Y(TeO3)F (space group #11) was studied in r2SCAN meta-GGA, where its mean atomic volume equals 17.6 Å^3/atom.

BAl2As2Sb (space group #6) was studied in B1WC, where its computed Eg^dir equals 1.757 eV.

N replacing Te in ScSb3Te6 (space group #166) (site 9e at 0.5 0 0, in the growth that favours it most) was studied in r2SCAN+rVV10 with HSE06 band edges, where its defect formation energy at mid-gap equals 2.72 eV.

BiMnSbO6 (space group P-31c) was studied in r2SCAN+U, where its one-dimensional rms displacement of Bi atoms at 298 K equals 0.077 Å, its one-dimensional rms displacement of Mn atoms at 298 K equals 0.061 Å, its one-dimensional rms displacement of Sb atoms at 298 K equals 0.060 Å and its one-dimensional rms displacement of O atoms at 298 K equals 0.082 Å.

Ba3Sc2O5Te (space group P4/mmm) was studied in r2SCAN meta-GGA, where its mean atomic volume equals 19.1 Å^3/atom.

orthorhombic RbO(001) on tetragonal InGaAs2(100) [zincblende (110)] was studied in r2SCAN+rVV10 with HSE06 band edges, where its valence band discontinuity ΔEv (positive if higher in RbO) equals 0.09 eV and its conduction band discontinuity ΔEc (positive if higher in RbO) equals 3.03 eV.

barium sulfide (Ba2S3) (space group #109) was studied in r2SCAN+rVV10, where its C11 equals 73.1 GPa, its C12 equals 5.0 GPa, its C13 equals 31.5 GPa, its C33 equals 86.4 GPa, its C44 equals 12.6 GPa and its C66 equals 15.1 GPa.

Within r2SCAN meta-GGA, intermetallic YZr4Rh5 (space group #123) is found to have a bare conduction-electron plasma energy Ep of 4.85 eV, an unscreened plasma energy (minimum over polarisation directions) of 2.81 eV, a lowest bulk plasmon energy of 11.47 eV, a plasmonic FOM (−Re ε/Im ε) at 633 nm of 0.15, a solar absorptivity of the opaque material of 42 % and a light transmittance τv of a 10 nm layer of 39 %.

Within DFT (PBEsol), Pb3Ge2HgTe6 (space group #12) is found to have a bulk modulus K of 49 GPa.

Within r2SCAN meta-GGA, nickel gold carbide (Ni3AuC) (space group #221) is found to have a logarithmic volume derivative of the magnetic moment of 1.24 and a bulk modulus under hydrostatic loading of 221 GPa.

Within r2SCAN+rVV10, a film of orthorhombic SrSn(111) on tetragonal Ga2AsP(100) [zincblende (110)] (remark: this method failed a lab check: work of separation) is found to have a work of separation of 1.12 J m-2.

Y2In on GaN(10-10) was studied in r2SCAN meta-GGA, where its interfacial energy equals -1.24 J m-2.

Within HSE06 hybrid DFT, magnesium iridium phosphide (MgIrP) (space group #14) is found to have a computed Eg^SOC of 0.00 eV.

barium copper oxide (BaCu2O2) (space group #141) (+1.5% shear strain between [100] and [001]) was studied in r2SCAN meta-GGA, where its wavenumber of the lowest-lying optical phonon at the Brillouin zone centre (negative if imaginary) equals 49.94 cm⁻¹.

Nd4GaSbS9 (space group #41) was studied in r2SCAN meta-GGA, where its occupation n_5p per Sb atom equals 2.4, its occupation n_3p per S atom equals 4.7 and its DOS-weighted average of E − E_VBM over occupied S 3p states equals -1.83 eV.

Within r2SCAN meta-GGA, MgZnO2 (space group Pna21) is found to have a bandgap at 300 K computed with the r²SCAN functional of 2.22 eV. When MgZnO2 (alloy, P63mc) is measured, the band gap is 4.5 eV (film).